First-principles data

According to r2SCAN+U, a chemically disordered alloy of Ta$_{2}$V$_{0.5}$Mg$_{0.5}$O$_{6}$ (No. 136) has an average magnitude of the local V spin moment (atomic spheres) of 2.13 Bohr magnetons.
At the r2SCAN + spin-orbit coupling level, AlEuNaH$_{6}$ (No. 216) shows a spin-only magnetisation of 0.84 T.
At the r2SCAN level, a neutral O self-interstitial in Pd$_{2}$LaO$_{4}$ (No. 88) (28-atom cell, μ$_{i}$ = μ$_{i}$(pure element)) shows a formation energy E$_{f}$ of 1.7 eV.
At the r2SCAN level, the (0 0 1) facet of CoTiSi (No. 62) (terminated by Ti over Si) shows a shift of the outer Ti atoms toward the vacuum, relative to the slab midplane of -0.26 Å.
According to r2SCAN, GaIrNi$_{2}$ (No. 123) has an Im ε$_{inter}$ at ħω = 0.5 eV of 88, an Im ε$_{inter}$ at ħω = 0.75 eV of 52, an Im ε$_{inter}$ at ħω = 1 eV of 48, an Im ε$_{inter}$ at ħω = 1.25 eV of 35, an Im ε$_{inter}$ at ħω = 1.5 eV of 24 and an Im ε$_{inter}$ at ħω = 2 eV of 20.
At the HSE06 level, LaBaNaBr$_{6}$ (No. 163) shows a theoretical band gap E$_{g}$ of 5.6 eV.
At the r2SCAN level, Al$_{3}$CuHf$_{3}$Ge$_{2}$ (No. 189) shows a K$_{0}$ of 136 GPa.
According to r2SCAN+rVV10, Sc$_{2}$S$_{5}$ (No. 15) has a theoretical band gap E$_{g}$ of 1.5 eV.
At the r2SCAN level, In$_{3}$V$_{2}$Sc$_{4}$N$_{3}$ (No. 15) shows a V/N of 16 Å³ per atom.
According to HSE06, Cu$_{4}$ScMg (No. 216) (uniaxial strain ε = -1% along [111]) has a density of states within about 0.2 eV of the Fermi energy of 0.422 states/eV per atom, an energy relative to the unstrained structure of 0.737 meV per atom and a σ (uniaxial, tension positive) of -1.613 GPa.
According to MS2, θ-copper dialuminide (No. 140) has a V/N of 14 Å³ per atom. Measurements on it find a volume of 14.96 Å³/atom (diffraction).
According to r2SCAN, the (110) surface of BaLaMgRuO6 (F-43m) has a surface energy γ of 1.2 J/m².
According to r2SCAN, Zr$_{6}$N (No. 162) has an E$_{f}$ of -0.6 eV atom⁻¹.
According to r2SCAN+U, VCa$_{4}$F$_{10}$ (No. 12) has a V$_{zz}$ at the V nucleus of -2.20 ×10²¹ V/m², a V-site field-gradient asymmetry parameter of 0.11, a V NQCC (absolute value) of 2.76 MHz and a highest pure quadrupole resonance frequency of vanadium of 0.591 MHz.
At the r2SCAN level, EuScB$_{2}$O$_{6}$ (No. 148) shows a 2p-projected electron count per B site in the occupied bands of 1.0, an occupied B 2p band center relative to the valence band maximum of -4.62 eV, a 2p-projected electron count per O site in the occupied bands of 4.9 and an occupied O 2p band center relative to the valence band maximum of -2.92 eV.
According to r2SCAN+rVV10, AuSe$_{2}$Br (No. 8) has a lightness (L*) of 75, a redness (a*) of 1, a CIELAB b* of 2 and a C*$_{ab}$ of 2.
At the r2SCAN level, Ge$_{2}$P$_{2}$S$_{6}$ (No. 7) shows a refractive index n for polarisation along θ = 23° from z, φ = 0° from x of 2.405, a refractive index n$_{b}$ (E ∥ b) of 2.456 and a refractive index n for polarisation along θ = 67° from z, φ = 180° from x of 2.681.
At the r2SCAN+rVV10 level, amorphous Hf–La–O (20.5 at.% Hf, 15.4 at.% La and 64.1 at.% O) (remark: a learned potential made the glass) shows a Cahill-Pohl minimum thermal conductivity at 300 K of 0.78 W/m-K, a Cahill minimum lattice thermal conductivity κ$_{min}$ at high temperature of 0.85 W/m-K, a longitudinal wave velocity of 4.42 km/s and a S-wave velocity of 2.24 km/s.
According to HLE17, In2AlAs3 (Cmcm) has a reflectivity at 589 nm of 51.56 %, a refractive index at a wavelength of 589 nm of 4.716, an extinction coefficient k at 589 nm of 2.504, a refractive index at a wavelength of 193 nm of 1.264 and an extinction coefficient k at 193 nm of 1.867.
At the r2SCAN+rVV10 level, TbTl$_{2}$LiCl$_{6}$ (No. 14) (remark: 4f levels left out) shows a theoretical minimum direct energy gap of 4.74 eV, a theoretical fundamental gap including spin–orbit effects of 4.29 eV and a theoretical spin-orbit-corrected direct band-gap energy of 4.46 eV.
At the r2SCAN level, Al$_{2}$Zn$_{2}$La (No. 129) shows a lanthanum 5d density of states at the Fermi energy per eV per lanthanum atom of 0.64, a lanthanum 4f density of states at the Fermi energy per eV per lanthanum atom of 0.067, a zinc 3d density of states at the Fermi energy per eV per zinc atom of 0.012 and an aluminum 3p density of states at the Fermi energy per eV per aluminum atom of 0.27.
At the rVV10 level, Ti$_{3}$Te$_{5}$Se (No. 146) shows a density of states within about 0.2 eV of the Fermi energy of 0.496 states/eV per atom.
According to PET-OMat-S (machine-learned potential), Ge$_{3}$As$_{4}$ (No. 215) has a V/N of 24 Å³ per atom.
According to r2SCAN + spin-orbit coupling, Mn$_{3}$LiS$_{4}$F$_{2}$ (No. 164) has a MAE per unit volume of -0.35 MJ/m³, a magnetic anisotropy energy (MAE) of -0.11 meV per magnetic atom and a spin-only magnetisation of 0.88 T.